DFT-PBE run on cubic LiLa3 (Pm-3m, cubic) finished: volume per atom = 33.5 Å³ per atom
DFT-PBEsol run on LiYS2 (R-3m) finished: crystal density = 3.388 g/cc, avg. NN distance r_NN = 2.692 Å, a-axis length = 3.862 Å, lattice parameter c = 18.21 Å, mean distance between the sulfur site and the 6 closest atoms = 2.697 Å; vs lab value: a = 3.898, c = 18.56 Å
PET-OMAD-S (machine-learned potential) run on NaCl-type potassium iodide, at 4 GPa finished: volume per atom = 35.0 Å³ per atom; vs lab value: KI (Fm-3m) at ambient pressure: volume = 43.78 Å³/atom (diffraction)
DFT-r2SCAN run on trigonal dititanium carbide (R-3m, rhombohedral) finished: formation energy from the elements = -0.73 eV atom⁻¹
DFT-HSE06 run on trigonal K3Nb3O6(BO3)2 (P31m, trigonal) finished: calculated E_g = 3.91 eV
r2SCAN+rVV10 run on KAlS2 (P212121) finished: calculated E_g = 4.39 eV
DFT-PBEsol run on hexagonal TaW2CN2 (P-6m2, hexagonal) finished: lowest zone-center optical phonon frequency (negative if imaginary) = 123.1 cm-1, ab-plane electron-phonon resistivity at room temperature = 15.96 micro-ohm cm, ρ_c (phonon-limited, 300 K) = 14.20 micro-ohm cm, electron-phonon coupling constant λ = 0.370, electron mean free path λ (300 K) = 8.582 nm
DFT-HSE06 run on tetragonal aluminum arsenate (I41md, tetragonal) finished: formation energy from the elements = -2.02 eV atom⁻¹; vs lab value: AlAsO4 (P3121): formation enthalpy = -1431.1 kJ/mol, or -2.4721 eV/atom (298.15 K)
DFT-HSE06 run on tetragonal KAg2VS4 (I-42m, tetragonal) finished: calculated E_g = 0.44 eV
DFT (LDA) run on rock-salt RbI (Fm-3m) finished: isotropic Poisson ratio (VRH) = 0.306, polycrystalline longitudinal sound velocity = 2.433 km s⁻¹, transverse wave speed c_T in a polycrystalline solid = 1.286 km s⁻¹, θ_D^el = 120.0 K; vs lab value: Poisson's ratio = 0.298 (rock salt, 300 K, Hill average of measured single-crystal constants, ultrasonic pulse), longitudinal speed of sound = 2.24 km/s (B1, polycrystal), transverse speed of sound = 1.16 km/s (B1, polycrystal), Debye temperature = 103 K
PET-OMAD-S (machine-learned potential) run on tetragonal PbGeSi14 (P-42m, tetragonal) finished: arithmetic mean of the Voigt and Reuss shear moduli = 42.54 GPa, aggregate Young's modulus Y (VRH) = 108.5 GPa, elastic tensor component C11 = 120.5 GPa, elastic tensor component C12 = 59.83 GPa, elastic tensor component C13 = 59.60 GPa, elastic tensor component C33 = 122.6 GPa
isotropic Eliashberg theory in PBEsol run on cubic CaRh2Sn (Fm-3m, cubic) finished: superconducting T_c within the isotropic approximation to Eliashberg theory = 0.0 K
DFT-r2SCAN run on GaNbO3 (R-3) finished: crystal density = 4.22 g/cc, cohesive energy of the solid = 5.76 eV atom⁻¹
PET-MAD-S 1.6 (machine-learned potential) run on Sn2NbTiO6 (I4mm) finished: volume per atom = 13.3 Å³ per atom
r2SCAN+rVV10 run on EuCO3 (R32) finished: net spin moment = 1.40 μB/atom
DFT-PBEsol run on anatase (titanium dioxide), +4.5% isotropic strain within the (110) plane finished: a-axis length = 3.770 Å, lattice parameter c = 9.994 Å, crystal density = 3.751 g/cc, avg. NN distance r_NN = 1.945 Å, minimum first-shell distance around O = 1.945 Å, longest O bond length in the first coordination shell = 2.020 Å; vs lab value: unstrained TiO2 (anatase, I41/amd): a = 3.785, c = 9.514 Å, density = 3.9 g/cm³ (specific gravity)
SevenNet-0 (machine-learned potential) run on orthorhombic lanthanum gallate finished: formation energy from the elements = -2.72 eV atom⁻¹
DFT-r2SCAN run on hcp osmium, at 1.5 GPa finished: electronic DOS in a window of about ±0.2 eV centered on the Fermi energy = 0.552 states/eV per atom, average v_F = 8.247 10⁵ m/s, direction-averaged Drude plasma frequency = 8.646 eV, Drude ħω_p (ab-plane component) = 8.116 eV, intraband plasma frequency ω_p (E ∥ c) = 9.618 eV, (ρλ)_avg over directions = 5.571 10⁻¹⁶ Ω m²
DFT (LDA) run on cubic Na2CdPb (F-43m, cubic) finished: electronic DOS in a window of about ±0.2 eV centered on the Fermi energy = 0.230 states/eV per atom, average v_F = 6.830 10⁵ m/s
G0W0 with the Bethe-Salpeter equation (from r2SCAN) run on orthorhombic KAlSCl2 (Ima2, orthorhombic) finished: calculated G0W0+BSE optical gap = 5.42 eV, lowest zero-momentum exciton energy E_X (G0W0/BSE) = 5.42 eV, calculated exciton binding energy E_b accounted for in the optical band gap = 0.95 eV
DFT-r2SCAN run on rhombohedral K4ZnAsP (R3m, rhombohedral) (remark: doubtful: it includes the strain energy of another functional's geometry) finished: formation energy from the elements = -0.56 eV atom⁻¹
DFT-HSE06 run on tetragonal beryllium fluoride (I4/mcm, tetragonal) finished: calculated direct gap E_g^dir = 10.65 eV, crystal density = 1.92 g/cc; vs lab value: BeF2 (amorphous): density = 1.986 g/cm³ (298 K)
DFT-PBEsol run on wurtzite zinc oxide (P63mc, hexagonal), +0.75% isotropic strain within the (0001) plane (remark: without LO-TO splitting) finished: ω_max(Γ) = 527 cm-1; vs lab value: ZnO (P63mc): highest zone-centre phonon = 552 cm⁻¹ (the silent B1 mode, at 10 K, by inelastic neutron scattering, on a single crystal)
DFT-PBEsol run on zinc-blende gallium arsenide, +2.25% shear deformation between [110] and [001] finished: lowest zone-center optical phonon frequency (negative if imaginary) = 264.6 cm-1, mean κ_lat (T = 300 K) = 35.81 W/(m·K), orientation-averaged phonon thermal conductivity at room temperature for isotopically pure material = 36.54 W/(m·K); vs lab value: unstrained GaAs (F-43m): thermal conductivity = 0.46 W/(cm K), or 46 W/(m K) (high resistivity)
DFT-PBEsol run on β-cristobalite silica (I-42d, tetragonal), +2% isotropic strain within the (001) plane (remark: without LO-TO splitting) finished: ω_max(Γ) = 1125 cm-1; vs lab value: unstrained SiO2 (rutile (stishovite), P42/mnm): highest zone-centre phonon = 967 cm⁻¹ (Raman scattering)
DFT-HSE06 run on CoCl2 (Cmce) finished: calculated E_g = 4.16 eV; vs lab value: CoCl2 (R-3m): optical gap = 3.35 eV (single crystal, charge-transfer absorption edge)
DFT-r2SCAN run on L12 ScAl3 (Pm-3m) finished: minimum over directions of the r2SCAN phonon-limited resistivity ρ at room temperature = 6.29 micro-ohm cm, resistivity anisotropy ρ_max/ρ_min (r2SCAN) = 1, electrical resistivity due to phonon scattering at 77 K, calculated with Ziman's formula and the r2SCAN functional = 0.45 micro-ohm cm, phonon-limited (1/ρ)(dρ/dT) at room temperature from r2SCAN = 0.41 % per K, Drude relaxation time at room temperature = 22.1 fs, r2SCAN plasma frequency = 5.93 eV
PBEsol+DMFT at 600 K run on rhombohedral manganese(III) oxide (R-3, rhombohedral), double counting: following, kelvin: 600 finished: smaller of the magnetic-ion shares of the valence and conduction band edge states in DMFT, taken as 0 when no gap exists or a wide band sets it = 51 %
rev-vdW-DF2 run on monoclinic Te2Se (C2, monoclinic) finished: formation energy from the elements = -0.03 eV atom⁻¹
DFT-r2SCAN run on cubic calcium thiosilicate (Fd-3m, cubic) finished: formation energy from the elements = -1.58 eV atom⁻¹
DFT-r2SCAN run on In3GaN4 (P-43m) finished: volume per atom = 14.4 Å³ per atom
r2SCAN+U run on orthorhombic LiFe2AsO6 (Pmn21, orthorhombic), element: Li finished: hull distance of the fully Li-depleted structure = 87 meV atom⁻¹